Calculated properties

* La2Fe2GeSi in No. 99: r2SCAN meta-GGA (remark: metallic, and in good metals electrons carry most of the heat) B/G ratio 2.18, longitudinal sound velocity 4.08 km/s, shear sound velocity 2.18 km/s, average acoustic velocity 2.43 km/s, Debye temp. 262 K, κ_min 0.61 W/(m·K)
* KAgBiF5 in C2/c: r2SCAN meta-GGA electric field gradient Vzz at K -2.83 ×10²¹ V/m², (Vxx − Vyy)/Vzz at the K site 0.21, magnitude of the K quadrupole coupling constant 4.13 MHz, max. NQR freq. (K) 2.08 MHz, electric field gradient Vzz at Ag 7.23 ×10²¹ V/m², (Vxx − Vyy)/Vzz at the Ag site 0.33
* CoPd6Pt in C2/m: r2SCAN meta-GGA shortest Pd–Pd distance 2.69 angstrom, NN Co–Pd separation 2.71 angstrom, NN Pd–Pt separation 2.76 angstrom
* YScInN3 in No. 156, biaxially strained by -2.25% in the (10-10) plane: HSE06 hybrid DFT calculated band gap Eg 2.15 eV
* BPS4 in I222, (001) surface: r2SCAN+rVV10 surface formation energy 0.13 J m⁻²
* Pb2AlNbO6 in No. 225: r2SCAN meta-GGA formation energy from the elements -2.41 eV/atom
* Sr3ScSn2O9 in P-3m1: r2SCAN meta-GGA total magnetic moment per atom 0.07 μB/atom
* Ti2Bi3Sb in No. 42: r2SCAN meta-GGA shortest Ti–Ti distance 2.94 angstrom, NN Ti–Sb separation 2.99 angstrom, NN Ti–Bi separation 3.01 angstrom
* trimagnesium dinitride in No. 167: DFT (PBEsol) (remark: doubtful) average high-frequency dielectric constant 6.239, mean long-wavelength refractive index 2.498 [expt.: Mg3N2 (Ia-3): refractive index 2.3 (film, at 886 nm, spectroscopic ellipsometry)]
* La5Sb4Br(001) in No. 71: r2SCAN+rVV10 electron work function 1.86 eV
* Ti2MnAu in No. 123: r2SCAN meta-GGA DOS at EF 0.60 per eV per atom
* In3BN2P2 in No. 156: r2SCAN meta-GGA lattice constant a 3.592 angstrom, length of lattice vector c 12.22 angstrom, crystallographic density Dx 5.414 g/cm3, average distance from each atom to its closest neighbor 2.047 angstrom, shortest bond length from B to its first coordination sphere 1.538 angstrom, maximum distance from B to its first-shell neighbors 1.538 angstrom
* La12Ni6Pb(110) in No. 204, without spin polarization: r2SCAN meta-GGA surface formation energy 0.84 J m⁻²
* Rb3TbAc2Se6 in No. 12: HSE06 hybrid DFT (remark: 4f levels left out) calculated band gap Eg 3.11 eV
* tetragonal spinel MnV2O4(101) in No. 88, terminated by a half layer of V over Mn: r2SCAN+U outward shift δz of outer V atoms with respect to mid-slab -0.08 angstrom
* Cs2AgVS4 in No. 70, r2SCAN+rVV10 optimized structure: G₀W₀@r2SCAN, plus r2SCAN's shift by spin-orbit coupling calculated band gap Eg 2.89 eV